Calculations on wurtzite GeC (-1% equibiaxial strain in (0001)) with GGA-PBEsol yield a volume per atom of 11.8 Å³/atom.
Calculations on HgSi2O4Cl2 (space group P21/m) with r2SCAN+rVV10 yield a modulus of elasticity in shear of 14 GPa and a Young's modulus of elasticity of 37 GPa.
Calculations on Ga3U (space group No. 221) with r²SCAN yield an rms electron velocity at the Fermi level of 6.80 10⁵ m/s.
With HSE06, we obtain for NbRbF6 (space group No. 225) a computed direct gap Eg^dir of 7.77 eV.
Calculations on IrLiF4 (space group No. 121) with r2SCAN+U yield a magnetic moment per atom of 0.00 μB per atom.
Calculations on the F–Si(O)–Si–OH dimer with Quantum ESPRESSO (PBE, equivalent core) yield an O 1s CLS of -0.11 eV, a left-atom Si 2p BE shift of 1.42 eV and a Si 2p binding energy shift of the right atom of 0.72 eV.
With PET-OMat-S (machine-learned potential), we obtain for GaRu2Ti (space group No. 123) a lowest optical phonon frequency at Γ (imaginary shown as negative) of 120.5 cm^-1.
With PET-OMat-S (machine-learned potential), we obtain for HfZr3N4 (space group P4/mmm) (remark: without LO-TO splitting) a highest Γ-point phonon frequency of 484 cm^-1.
Calculations on La3O6B (space group No. 38) with r²SCAN yield a computed VBM–CBM gap of 3.23 eV.
Calculations on K2NaAlF6 (space group Fm-3m) with r²SCAN yield an optical dielectric constant of 1.96.
In the lab, BeO (P63mc) shows a volume of 6.90 Å³/atom (diffraction). With rSCAN, we obtain for wurtzite BeO a volume per atom of 6.8 Å³/atom.
Calculations on B3NP2 (space group Imm2) with GGA-PBEsol (remark: without LO-TO splitting) yield a highest Γ-point phonon frequency of 973 cm^-1.
Calculations on Rb4I3Br (space group No. 221) with optB88-vdW yield a conduction-band effective mass of 0.34 mₑ.
Calculations on CuMn2Ge (space group No. 123) with r²SCAN yield a decomposition energy (negative if stable) of 48 meV atom⁻¹ and a density of states at the Fermi level of 0.57 per eV per atom.
Calculations on In2PSb (space group No. 115) with LDA yield a heat of formation of -0.11 eV atom⁻¹.
Calculations on AlZn4PS4 (space group No. 44) with r²SCAN yield a VB1–VB2 splitting at the VBM of 0.16 eV, a minimum same-k energy spacing from the lowest conduction band to the next near the conduction band minimum of 0.69 eV and a minimum splitting between the top two valence bands near the VBM of 0.06 eV.